Simulation summary

At the r²SCAN+rVV10 level, hexagonal GdScH2Br4 (P-6m2, No. 187) shows a Vzz(Gd) of 9.08 ×10²¹ V/m², an EFG asymmetry (Gd) of 0.00, an abs(CQ) for Gd of 279 MHz, a highest nuclear quadrupole resonance frequency of gadolinium of 139 MHz, a Vzz(Sc) of 1.64 ×10²¹ V/m² and an EFG asymmetry (Sc) of 0.00.

At the r²SCAN+rVV10 level, triclinic K4Pd(PO4)2 (P-1, No. 2) shows an average volume per atom of 16.0 Å3/atom.

According to r2SCAN, monoclinic BaCu2F7 (C2/c, No. 15) has a phonon free energy Fph(50 K) of 46 meV atom⁻¹, a phonon free energy Fph(100 K) of 44 meV atom⁻¹, a phonon free energy Fph(200 K) of 31 meV atom⁻¹, a phonon free energy Fph(298 K) of 8 meV atom⁻¹, a phonon free energy Fph(600 K) of -101 meV atom⁻¹ and a phonon free energy Fph(1000 K) of -303 meV atom⁻¹.

At the r²SCAN+D3(BJ) level, triclinic HgGaBr4 (P-1, No. 2) shows an average volume per atom of 31.3 Å3/atom.

At the r²SCAN+D3(BJ) level, rhombohedral HfZr2S3Se3 (R3, No. 146) (uniaxial [11-20] strain of -1.5%) shows a lattice parameter along the a axis of 6.420 Å, a unit cell dimension c of 18.11 Å, a crystallographic density Dx of 5.400 g/cm³, a mean nearest-neighbour (NN) spacing of 2.577 Å, a minimum first-shell coordination distance d_min of Se of 2.652 Å and a longest center-to-vertex distance in the Se coordination polyhedron of 2.692 Å.

At the r²SCAN+rVV10 level, rhombohedral Ra2CuO2Br (R-3m, No. 166) shows an average volume per atom of 27.8 Å3/atom.

According to optB88-vdW, Ru2MnGe (Fm-3m) has a lattice parameter along the a axis of 6.001 Å. Measurements on it find a = 5.985 Å (powder).

According to r2SCAN, monoclinic Ga2Al2NP3 (Cm, No. 8) ((100) in-plane biaxial strain of -1%) has an average electron effective mass of 0.33 m₀.

At the r2SCAN level, cubic Cu3Ga7 (Im-3m, No. 229) shows a lightness in the CIE L*a*b* color space of 90, a CIE 1976 a* coordinate of 1, a b* (CIELAB color) of -2 and a C* value in CIELAB color space of 2.

According to r²SCAN+rVV10 with HSE06 band edges, RuTe2 (100) covered by MnAl (001) (remark: this method failed a lab check: a barrier's change between two metals on one substrate) has an n-type Schottky barrier of -0.40 eV and a p-type Schottky barrier of 1.10 eV.

At the r2SCAN level, cubic RhGaSn (F-43m, No. 216) shows an ε″ (interband, 3 eV) of 16 and an ε″ (interband, 5 eV) of 6.3.

According to r2SCAN, cubic SrMg3Rh (Pm-3m, No. 221) has a per-atom electron population of the occupied Rh(4d) states of 9.1 and a band center ε_4d − EF of occupied Rh states of -2.34 eV.

According to r²SCAN+rVV10, β-gallia-type Ga2O3 (100) covered by Ag (001) (remark: this method failed a lab check: a work of adhesion's change between two substrates) has an interface separation energy of 0.72 J/m^2, a work of adhesion (limited to the metal's work of cohesion) of 0.72 J/m^2 and a contact angle of 116 deg.

According to HSE06 with spin–orbit coupling, monoclinic HgGeSe (C2/m, No. 12) has a 300 K intrinsic carrier concentration of 2.8e+20 per cm³, a 600 K intrinsic carrier concentration of 3e+20 per cm³ and a 900 K intrinsic carrier concentration of 3.4e+20 per cm³.

According to r2SCAN, orthorhombic KCa2TcN4 (Pmn21, No. 31) has a formation energy from the elements of -0.79 eV/atom.

According to r2SCAN, rhombohedral Fe3ZnSb12 (R-3, No. 148) has a per-atom electron population of the occupied Fe(3d) states of 7.0, a band center ε_3d − EF of occupied Fe states of -2.11 eV, a per-atom electron population of the occupied Zn(3d) states of 9.9, a band center ε_3d − EF of occupied Zn states of -7.69 eV, a per-atom electron population of the occupied Sb(5s) states of 1.7 and a band center ε_5s − EF of occupied Sb states of -9.43 eV.

At the r2SCAN level, Cs2KTlF6 (Fm-3m) shows an energy above the convex hull of 0.0 meV atom⁻¹, a cohesive energy of 3.64 eV/atom, a crystallographic density Dx of 4.99 g/cm³ and a spin-orbit-corrected formation energy per atom of -2.675 eV/atom.

According to r²SCAN+rVV10, cubic Sb3TeSe3 (I-43m, No. 217) (remark: metallic, and in good metals electrons carry most of the heat) has a bulk modulus divided by modulus of rigidity of 2.74, a compressional wave velocity of 2.81 km s⁻¹, a speed of sound (transverse waves) of 1.39 km s⁻¹, an average sound velocity of 1.56 km s⁻¹, a Debye characteristic temperature of 151 K and a minimum lattice thermal conductivity κ_min of 0.33 W m-1 K-1.

According to r2SCAN, tetragonal MgGa (P4/mmm, No. 123) has an ε″ (interband, 0.5 eV) of 15, an ε″ (interband, 0.75 eV) of 5.9, an ε″ (interband, 1 eV) of 28, an ε″ (interband, 1.25 eV) of 28, an ε″ (interband, 1.5 eV) of 11 and an ε″ (interband, 2 eV) of 15.

At the r2SCAN level, PdPtZn3 (Cmcm) shows a DOS at the Fermi level of 0.30 per eV per atom.

According to r²SCAN+rVV10, orthorhombic Ba6BiSe4 (Cmcm, No. 63) has an average volume per atom of 39.4 Å3/atom.

According to r2SCAN, rhombohedral VMn4Co10Si5 (R-3m, No. 166) has a relative change in magnetic moment per unit volumetric strain, (dM/M)/(dV/V) of 0.28 and a bulk modulus of 233 GPa.

At the HSE06 with spin–orbit coupling level, n-type carriers in arsenopyrite-type RuSbTe (P21/c, No. 14) shows a S (300 K, doping 1e+18 cm⁻³) of -674 μV K⁻¹, a S (300 K, doping 1e+19 cm⁻³) of -476 μV K⁻¹, a S (300 K, doping 1e+20 cm⁻³) of -283 μV K⁻¹ and a S (300 K, doping 1e+21 cm⁻³) of -117 μV K⁻¹.

According to mBEEF, L12 TaRh3 (Pm-3m, No. 221) has an average volume per atom of 14.1 Å3/atom. Experimentally, it has a volume of 14.38 Å³/atom (diffraction).